monoclinic Mg$_{2}$ZnTe$_{3}$ [Cc], ion: Ag, by: interstitial, directions: 1 by a learned potential (on structures that it relaxed and DFT didn't) => MLIP migration barrier of interstitial Ag along the lowest-energy path 0.24 eV
monoclinic Sr$_{6}$Sc$_{2}$Al$_{4}$O$_{15}$ [C2], La dopant on a Sr site (La$_\text{Sr}$), 2b (0, 0.94, 0.5) by r²SCAN with HSE06 band edges (remark: further charges may be stable) => number of unpaired electrons in the +1 charge state 0.00, number of unpaired electrons in the 0 charge state 1
Cs3Li2GeAsP2 [C222], (001) surface by r²SCAN+rVV10 => surface EA (semi-local DFT) 0.59 eV, surface semilocal ionization energy 1.40 eV
tetragonal Mg$_{2}$SnSiN$_{4}$ [I$\bar{4}$] by PBEsol => single-crystal elastic constant C13 130.1 GPa, single-crystal elastic constant C33 184.7 GPa, single-crystal elastic constant C44 123.2 GPa, Poisson's ratio (Voigt–Reuss–Hill average) 0.284, polycrystalline longitudinal sound velocity 7.686 km/s, v$_{t}$ (polycrystal) 4.222 km/s
hexagonal CaScAsF$_{2}$ [P6$_{3}$mc] by r2SCAN => static relative permittivity 18
cubic Zr$_{6}$AgZn [Pm$\bar{3}$] by r2SCAN => lattice parameter a 5.518 angstrom, crystal density 7.122 g/cm^3, mean nearest-neighbour distance 2.834 angstrom, mean bond length at the Zn site for 12-fold coordination 3.083 angstrom
tetragonal MgZn$_{3}$S$_{4}$ [P$\bar{4}$m2] by WC => computed minimum direct band gap 2.212 eV; vs expt.: Zn0.75Mg0.25S (alloy, P63mc): band gap = 3.95 eV (film, 300 K, optical transmission)
tetragonal Y$_{2}$Cu$_{4}$AlGe$_{3}$ [P$\bar{4}$m2] by r2SCAN => avg. Im ε$_{inter}$ for λ from 800 to 2500 nm 27
tetragonal Hf$_{2}$CrNi$_{9}$ [P4/mmm] by r²SCAN + SOC => anisotropy constant K -0.51 MJ/m³, E$_{MCA}$ -0.46 meV per magnetic atom, spin-only magnetisation 0.20 T
monoclinic Zn$_{4}$(P$_{2}$S$_{6}$)$_{3}$ [C2/m], F dopant on a S site (F$_\text{S}$), 8j site at (0.08, 0.35, 0.34) by r²SCAN+rVV10 with HSE06 band edges => luminescence band width at room temperature for capture of a hole by the defect with charge -1 0.45 eV
Rh2PtZn [Cm] by r2SCAN => R at λ = 450 nm 65 %, R at λ = 550 nm 68 %, R at λ = 633 nm 71 %, R at λ = 650 nm 70 %
tetragonal Zn$_{2}$Sb$_{3}$As [P4$_{1}$], temperature: 300 by Boltzmann equation in r²SCAN => Tr(κ$_{L}$)/3 at room temperature from DFT (r2SCAN) and the Boltzmann transport equation 5.71 W/mK, κ$_{lat}$ along the lowest-conductivity axis (T = 300 K, BTE, r²SCAN) 4.75 W/mK, lattice thermal conductivity anisotropy ratio κ$_{max}$/κ$_{min}$ at room temperature (BTE, r2SCAN) 1.30, average phonon broadening relative to mode frequency at room temperature from the BTE with the r2SCAN functional 0.96 %, off-diagonal share of the lattice thermal conductivity at room temperature from r2SCAN Boltzmann transport 1.59 %
Sr5ZnSb4 [R3], no spin by r2SCAN => crystal density 4.92 g/cm^3, cohesion energy 3.19 eV atom⁻¹
Rb2OsBr4Cl2 [C2/m] by r²SCAN+rVV10 => Os–Cl nearest-neighbor distance 2.30 angstrom, Os–Br nearest-neighbor distance 2.52 angstrom, Rb–Cl nearest-neighbor distance 3.39 angstrom
orthorhombic BaScAgTe$_{3}$ [Cmcm] by PBE0-1/3 => computed band-gap energy 2.0 eV
tetragonal Cs$_{2}$K$_{2}$TiO$_{4}$ [I$\bar{4}$2m] by r²SCAN + SOC => magnitude of the valence-band spin splitting 0.00 meV, conduction-band spin splitting 0.00 meV
monoclinic CoPuBr$_{6}$ [C2/m] by r²SCAN+U+rVV10 => formation enthalpy -1.2 eV atom⁻¹
monoclinic Zr$_{5}$O$_{2}$N [C2/c] by r2SCAN => unscreened Drude plasma energy 1.92 eV, lowest bare plasma energy over all polarisations 1.43 eV, lowest plasmon energy ħω_pl 15.85 eV, solar absorptance at zero transmittance 49 %, fraction of daylight transmitted by a 10-nm-thick film 28 %, hyperbolic window width 0.00 eV
YNiAl [Pnma] by r2SCAN => L* 80, CIE 1976 a* coordinate 0.00, b* value 3, C* (CIELAB color) 3
orthorhombic ScInO$_{2}$ClBr [Pmm2] by r²SCAN+D3(BJ) => atomic volume 20 Å³/atom
hexagonal KCa(CO$_{3}$)F [P$\bar{6}$m2], electrons as charge carriers by HSE06 + SOC => S (900 K, doping 1e+18 cm⁻³) -572 μV/K, S (900 K, doping 1e+19 cm⁻³) -375 μV/K, S (900 K, doping 1e+20 cm⁻³) -187 μV/K
RbAg3Se2 [C2/m] by r2SCAN => formation energy relative to the convex hull 0.0 meV/atom, cohesion energy 2.92 eV atom⁻¹, crystal density 6.24 g/cm^3
tetragonal Zr$_{4}$ZnSb [P4/mcc] by r2SCAN => unscreened Drude plasma energy 3.02 eV, lowest bare plasma energy over all polarisations 2.86 eV, lowest plasmon energy ħω_pl 16.24 eV, solar absorptance at zero transmittance 43 %, fraction of daylight transmitted by a 10-nm-thick film 24 %, hyperbolic window width 0.00 eV
monoclinic HgGa$_{2}$Br$_{8}$ [C2/m] by r²SCAN+rVV10 => effective mass of holes in the b direction 1.9 mₑ, m$_{h}$* at 2° from [10$\bar{1}$] 7.0 mₑ, valence-band hole effective mass at an angle of 26° to the reciprocal axis c* 9.7 mₑ